Calculated properties

Compound  Space group  Case  experiment  Method  Remark  Result
RbICl2  R-3m  lattice parameters set to CsICl2 values  -  r2SCAN meta-GGA  -  theoretical band gap 2.47 eV
2H-TaS2  P63/mmc  NM calculation  TaS2 (P63/mmc): formation enthalpy = -354 kJ/mol, or -1.223 eV/atom (powder, Kubaschewski's thermochemical tables)  r2SCAN+rVV10  -  formation energy per atom -1.20 eV atom⁻¹
Bi2ZnZrO6  R3  -  -  r2SCAN meta-GGA  -  volume per atom 13.8 Å3/atom
Ca3Pd  Cmcm  -  -  r2SCAN meta-GGA  -  fraction of incident solar radiation absorbed by a flat surface 31 %; Q_LSP (−ε′/ε″) at 633 nm 1.43; reflectance at 633 nm 71 %; visible light transmittance of a film 10 nm thick 56 %
AuGa8  I4/mmm  -  -  r2SCAN meta-GGA  -  magnetization M 0.00 μB per atom
Li2BaTa2O7  I4/mmm  -  -  GGA-PBEsol  -  static dielectric constant κ 49.4
Zn3Se2Br2  Pmc21  -  -  HSE06+D3  -  theoretical Eg^dir 3.04 eV; mass density 4.88 g/cm^3; decomposition energy (negative if stable) 10 meV atom⁻¹
In2TiBr6  Fm-3m  -  -  r2SCAN+rVV10  -  formation energy per atom -1.09 eV atom⁻¹
InAlPAs  R3m  (11-20) surface, 4.1 Å film  -  HSE06 hybrid DFT  -  valence band maximum below the vacuum level 5.97 eV
modified-fluorite RuO2  -  -  -  r2SCAN meta-GGA  -  hyperbolic bandwidth 0.00 eV; metric chroma (C*) 34; perceptual lightness L* 70; a* 9; b* 33; lowest principal plasma energy 2.54 eV
NaTa2Nb2O6  P4/mmm  -  -  r2SCAN+rVV10  -  mass density 8.04 g/cm^3; decomposition energy (negative if stable) 56 meV atom⁻¹; E_coh 6.92 eV atom⁻¹; electronic density of states at the Fermi level N(EF) 0.19 per eV per atom
10^20.3 cm⁻³ Ga-doped germanium grown at a temperature of 550 °C  -  -  -  HSE (25% exact exchange in Si, 33% in Ge) defect energies with mass action  -  common logarithm of the number of holes per cubic centimeter 20.30
AsNbO4  P-1  -  -  r2SCAN meta-GGA  -  static dielectric constant κ 19.1
PtHg4  Im-3m  -  -  r2SCAN meta-GGA  -  mass density 13.35 g/cm^3; decomposition energy (negative if stable) -88 meV atom⁻¹; E_coh 1.66 eV atom⁻¹; electronic density of states at the Fermi level N(EF) 0.21 per eV per atom
Si2OI2  C2/m  -  -  r2SCAN+D4  -  effective mass of electrons 0.35 m_e
LaYNiO4  Cmc21  -  -  r2SCAN+U  -  formation energy per atom -3.02 eV atom⁻¹
Na3GeS3  R-3  -  -  HSE06 hybrid DFT  -  theoretical Eg^dir 3.33 eV
BaWO4  C2/c  chlorine substitutional on oxygen, 1-in-16 replacement  -  rSCAN  -  net magnetic moment of the simulation cell (spin only) 1 Bohr magnetons; largest on-site spin moment 0.767 Bohr magnetons
LiAg2O2  P2/m  -  -  r2SCAN meta-GGA  -  mass density 5.08 g/cm^3; decomposition energy (negative if stable) 123 meV atom⁻¹; E_coh 3.23 eV atom⁻¹
InAlO3  Pm-3m  -  -  r2SCAN meta-GGA  doubtful  electronic density of states near the Fermi level (within about 0.2 eV) 0.164 states/eV per atom
TiNbRu2  Fm-3m  -  -  r2SCAN meta-GGA  -  bulk modulus B 241 GPa; G 84 GPa; elastic modulus 225 GPa
smithsonite (ZnCO3)  R-3c  -  static permittivity = 9.58 (powder, coaxial line at 900 MHz)  GGA-PBEsol  -  static dielectric constant κ 10.0
BiF5  I4/mcm  -  BiF5 (I4/m): density = 5.55 g/cm³ (298 K)  r2SCAN+D4  -  mass density 7.61 g/cm^3; decomposition energy (negative if stable) 242 meV atom⁻¹; electronic density of states at the Fermi level N(EF) 0.16 per eV per atom
bcc Ta  -  biaxially strained by +3% in the (001) plane  -  r2SCAN meta-GGA  doubtful  strain energy 22.01 meV atom⁻¹